DFT results

Task: estimate the r2SCAN result for orthorhombic Ni<sub>2</sub>Y<sub>6</sub>Ge in Immm.
Answer: net moment 0.0 μB per atom

Task: estimate the r2SCAN result for tetragonal Ga<sub>2</sub>Cu<sub>2</sub>Hf in I4/mmm.
Answer: absorption of a small sphere in water (400 to 700 nm) 19 μm²/μm³ and absorption of a small sphere in water (700 to 1350 nm) 7.1 μm²/μm³

Task: estimate the r²SCAN with spin–orbit coupling result for tetragonal BeLi<sub>2</sub>SiSe<sub>4</sub> in I-4.
Answer: valence split off energy 0.40 eV, valence spin splitting 6 meV, valence spin splitting coefficient α 0.19 eV Å and conduction spin splitting 0.00 meV

Task: estimate the r2SCAN result for the (100) surface plane of L21 TiCo<sub>2</sub>Ge (top layer half a plane of Co, then TiGe).
Answer: outer atoms move out from slab middle (Co) -0.20 Å

Task: estimate the r²SCAN+rVV10 with HSE06 band edges result for N<sub>Te</sub> in triclinic In<sub>2</sub>ZnTe<sub>3</sub>Se in P1 (1a site at (0.39, 0.36, 0.73)) (remark: further charges may be stable).
Answer: transition level above valence band (0/-1) 0.38 eV and transition level below conduction band (0/-1) 1.26 eV

Q: What does r2SCAN give for orthorhombic Zn<sub>4</sub>NiBa in Immm?
A: The resistivity times mean free path along worst axis is 36.6 ×10⁻¹⁶ Ω m².

Task: estimate the r2SCAN result for the (112) surface of Pd5TlAs in P4/mmm (remark: on (112), nearest to Pd).
Answer: barrier to splitting adsorbed H2S in r2SCAN 0.14 eV, transition-state energy for splitting H2S in r2SCAN -0.72 eV and energy of H2S's fragments side by side in r2SCAN -1.17 eV

Task: estimate the r2SCAN result for Li2Ca3Sc4O8 in P-3m1.
Answer: volume 11 Å³ per atom

Q: What does CHGNet 0.3.0 (machine-learned potential) give for zircon-type VLaO<sub>4</sub> ((001) in-plane biaxial strain of +2.25%)?
A: The volume is 16 Å³ per atom.
In experiments on unstrained VLaO4 (P21/c), the volume is 13.90 Å³/atom (293 K, diffraction).

Q: What does r2SCAN give for Sc2NS in P63/mmc?
A: The resistivity from phonons at 300 K (in the basal plane) is 19.15 μΩ cm, the resistivity from phonons at 300 K (along c) is 162.0 μΩ cm, the electron-phonon coupling constant λ is 0.361 and the electrons' mean free path at 300 K is 5.835 nm.

Q: What does r²SCAN+rVV10 give for orthorhombic In<sub>2</sub>BeGeN<sub>4</sub> in Pmn2<sub>1</sub>?
A: The density is 6.32 g/cm³, the energy above competing phases is 87 meV/atom and the cohesive energy is 4.46 eV/atom.

Task: estimate the r²SCAN+rVV10 result for monoclinic Sn<sub>2</sub>In<sub>2</sub>S<sub>5</sub> in C2/m.
Answer: calculated band gap 0.3 eV

Task: estimate the r2SCAN result for monoclinic Sn<sub>3</sub>Ti<sub>2</sub>Zr<sub>4</sub>C<sub>3</sub> in C2/c.
Answer: mean Bader basin volume (Zr) 13.9 Å³, mean Bader basin volume (Ti) 10.4 Å³, mean Bader basin volume (Sn) 28.0 Å³ and mean Bader basin volume (C) 14.7 Å³

Task: estimate the r2SCAN result for cubic NbAmRa<sub>2</sub>O<sub>6</sub> in Fm-3m.
Answer: effective density of valence states at 300 K 2.3e+20 per cm³, distance to the next valence band of its spin 0.00 eV and distance to the valence top of the other spin 2.52 eV

Task: estimate the r2SCAN result for tetragonal Sn<sub>2</sub>In<sub>2</sub>Ag<sub>7</sub>Mg in I4/mmm.
Answer: interband ε2 (0.5 eV) 133, interband ε2 (0.75 eV) 112, interband ε2 (1 eV) 71, interband ε2 (1.25 eV) 40, interband ε2 (1.5 eV) 25 and interband ε2 (2 eV) 14

Q: What does revPBE give for inyoite (CaB<sub>3</sub>O<sub>3</sub>(OH)<sub>5</sub>·4H<sub>2</sub>O) (remark: it relaxed far from the starting structure)?
A: The lattice constant a is 8.550 Å, the lattice constant b is 12.715 Å, the lattice constant c is 10.959 Å and the cell angle β is 112.81 degrees.